## calcium zirconium titanium oxide Ca4Zr3TiO12 in P-1
HSE06 results
computed direct band gap: 4.63 eV
mass density: 4.51 g/cm3
formation energy ΔEcp relative to the most competing phases: 13 meV per atom

## TaO2F in P3121
HSE06 results
computed direct band gap: 4.85 eV
expt.: TaO2F (Pm-3m): optical gap = 4.1 eV (powder, diffuse reflectance)

## barium beryllium selenide BaBe2Se3 in Cmcm
HSE06 results
computed direct band gap: 3.37 eV

## SiNBr in Pca21
HSE06 results
computed direct band gap: 5.68 eV

## KCrMoS4 in Pm
HSE06 results
computed direct band gap: 0.37 eV

## chalcopyrite MgSnP2
PBE results
computed direct band gap: 1.18 eV

## Cu2MgSiS4 in Pmn21
r²SCANh results
computed direct band gap: 2.97 eV
mass density: 3.42 g/cm3
formation energy ΔEcp relative to the most competing phases: -18 meV per atom
expt.: optical gap = 3.2 eV (at an unstated temperature, by diffuse reflectance), density = 3.392 g/cm³ (orthorhombic, from X-ray cell)

## Li2HfO3 in C2/c
HSE06 results
computed direct band gap: 6.13 eV
computed band gap with SOC: 6.04 eV
mass density: 6.65 g/cm3
formation energy ΔEcp relative to the most competing phases: 5 meV per atom
expt.: Li2HfO3 (Cc): density = 6.54 g/cm³ (directly measured, not X-ray density)

## cobalt vanadium oxide Co2V4O13 in C2/m
r²SCAN+U results
computed direct band gap: 1.20 eV

## sodium lithium manganese fluoride NaLi3Mn4F20 in I41/a
HSE06 results
computed direct band gap: 4.08 eV

## lanthanum molybdenum oxide La2MoO6 in I-42m
HSE06 results
computed direct band gap: 5.15 eV
expt.: band gap = 3.65 eV (powder, absorption edge from reflection spectrum)

## CuZnP in F-43m
HSE06 results
computed direct band gap: 1.10 eV

## ZnSiAs2 in Pna21
HSE06 results
computed direct band gap: 1.87 eV
mass density: 4.65 g/cm3
formation energy ΔEcp relative to the most competing phases: 7 meV per atom
expt.: ZnSiAs2 (I-42d): smallest direct gap = 2.12 eV (300 K, reflectance spectra); ZnSiAs2 (chalcopyrite, I-42d): density = 4.7 g/cm³

## thallium lead fluoride Tl3PbF5 in P4/nmm
r²SCAN+rVV10 results
computed direct band gap: 3.36 eV

## Zn2AlSbN4 in Pmn21
HSE06 results
computed direct band gap: 2.26 eV

## Ga2PSCl in Pmn21
HSE06 results
computed direct band gap: 3.15 eV

## sodium yttrium telluride NaYTe2 in R-3m
r²SCAN+rVV10 results
computed direct band gap: 2.49 eV

## Ba2HgWO6 in R-3
r²SCAN results
computed direct band gap: 3.05 eV

## chromium sulfide Cr2S3 in C2/m
r²SCAN results
computed direct band gap: 0.55 eV
expt.: Cr2S3 (R-3): band gap = 0.98 eV (powder, UV-Vis absorption)

## sodalite-type Li4Al3Si3O12Cl
r²SCAN results
computed direct band gap: 6.05 eV

## monoclinic GeAs
optB86b-vdW results
computed direct band gap: 0.25 eV
expt.: band gap = 0.8 eV (monoclinic layered, single crystal, 77 K, scanning tunnelling spectroscopy)

## lanthanum beryllium hydride LaBe2H7 in P21
HSE06 results
computed direct band gap: 4.76 eV

## BaLuInO4 in Pnma
HSE06 results
computed direct band gap: 4.60 eV

## m-LaNbO4
HSE06 results
computed direct band gap: 5.44 eV
expt.: band gap = 4.35 eV (monoclinic fergusonite, powder, UV-vis diffuse reflectance)